LaVO4 (lanthanum vanadate) (space group I41/a), at 1.5 GPa
functional: SCAN+rVV10
calculated E_gap: 3.47 eV
experiment: LaVO4 (P21/c): optical gap 3.4 eV (roughly, from a Tauc plot that assumes an indirect gap, at room temperature, by diffuse reflectance, on a polycrystal)

LiZnGaO3 (space group C222)
functional: hybrid DFT (HSE06)
calculated E_gap: 3.87 eV

NaSc5Ni4Bi4Te2 (space group P3m1)
functional: hybrid DFT (HSE06)
calculated E_gap: 0.21 eV

Sc3InN4 (space group Pm-3m), at 2.5 GPa
functional: WC
calculated E_gap: 0.40 eV

Ba3Bi4 (space group Fdd2)
functional: r2SCAN+rVV10
calculated E_gap: 0.29 eV

TaAu2 (space group I4/mmm)
functional: r2SCAN+rVV10
calculated E_gap: 0.00 eV

Ba4B8TeO19 (space group Cc)
functional: hybrid DFT (HSE06)
calculated E_gap: 5.65 eV

Ba6MoWO12 (space group R-3)
functional: DD-RSH-CAM
calculated E_gap: 5.07 eV

PbNiPdO4 (space group Imma)
functional: r2SCAN+U
calculated E_gap: 0.45 eV

NaSrSb (space group P-62m)
functional: hybrid DFT (HSE06)
calculated E_gap: 1.58 eV

AgAu4Zn2Al (space group R-3m)
functional: DFT (r2SCAN)
calculated E_gap: 0.00 eV

Cs2MgSnTe4 (space group I-42m)
functional: hybrid DFT (HSE06)
calculated E_gap: 2.00 eV

CsYFeCl6 (space group C2)
functional: r2SCAN+U+rVV10
calculated E_gap: 3.20 eV

Ba2Ag2USe5 (space group C2/m)
functional: hybrid DFT (HSE06)
calculated E_gap: 1.85 eV

YOF (space group P21/c)
functional: hybrid DFT (HSE06)
calculated E_gap: 6.70 eV
experiment: YOF (R-3m): band gap 7.2 eV (powder)

Bi2InO5 (space group Pnma)
functional: hybrid DFT (HSE06)
calculated E_gap: 0.00 eV